Computed values

At the r2SCAN + spin-orbit coupling level, ZnIn3AsTe4 (P1) (remark: The undoped crystal's own electrons and holes change the coefficient by 10 μV/K or more up to 10¹⁸ per cm³ at 900 K, and the second set's often at heavier doping and lower temperature too. Those values hang on the gap, and on giving electrons and holes the same relaxation time. r2SCAN usually makes a gap too narrow. HSE06 gives these bands a gap of 1.20 eV) shows a undoped Seebeck coefficient (best conducting, 600 K) of -489 μV/K, a undoped Seebeck coefficient (best conducting, 900 K) of -350 μV/K, a undoped Seebeck coefficient (second, 600 K) of -516 μV/K, a undoped Seebeck coefficient (second, 900 K) of -300 μV/K, a undoped Seebeck coefficient (third, 600 K) of -458 μV/K and a undoped Seebeck coefficient (third, 900 K) of -267 μV/K.

At the PBEsol level, La6CN2 (P-1) shows a density of states within about 0.2 eV of the Fermi level of 0.854 states/eV per atom.

At the r2SCAN + spin-orbit coupling level, electron transport in GeSiSe3 (C2/m) (remark: The undoped crystal's own electrons and holes change the coefficient by 10 μV/K or more up to 10¹⁸ per cm³ at 900 K, and the second set's often at heavier doping and lower temperature too. Those values hang on the gap, and on giving electrons and holes the same relaxation time. r2SCAN usually makes a gap too narrow. HSE06 gives these bands a gap of 1.55 eV) shows a Seebeck coefficient at 300 K (doping 1e+18 per cm³) of -430 μV/K, a Seebeck coefficient at 300 K (doping 1e+19 per cm³) of -236 μV/K, a Seebeck coefficient at 300 K (doping 1e+20 per cm³) of -78 μV/K and a Seebeck coefficient at 300 K (doping 1e+21 per cm³) of -37 μV/K.

Experiment gives Sn2NaAs2 (R-3m) a band gap of 0 eV (a metal, no gap). According to rev-vdW-DF2, Sn2NaAs2 (R-3m) has a calculated band gap of 0.00 eV.

At the r2SCAN level, K3ScCr2Se6 (C2/m) shows a net magnetic moment of 0.50 μB per atom.

At the ensemble Monte Carlo (on r2SCAN's valleys corrected by HSE06) level, MgCu2SiSeS3 (Cm) shows a fall of the electrons' velocity between the field of its maximum and twice that field at 600 K of 25 %, a maximum drift velocity of electrons at 600 K of 0.85 10⁷ cm/s, a field at which electrons reach 90% of their maximum velocity at 600 K of 51 kV/cm, an electron mobility along the field by Monte Carlo at 600 K of 190 cm²/(V s), a field at the electrons' peak velocity at 600 K of 74 kV/cm and a mean energy of electrons at 100 kV/cm and 600 K of 0.297 eV.

According to HSE06, HgCeK2S4 (P2/m) has a calculated band gap of 1.37 eV.

According to r2SCAN, Ti3Te (Pm-3m) has a nearest neighbours (Ti–Te) of 2.93 Å and a nearest neighbours (Ti–Ti) of 2.93 Å.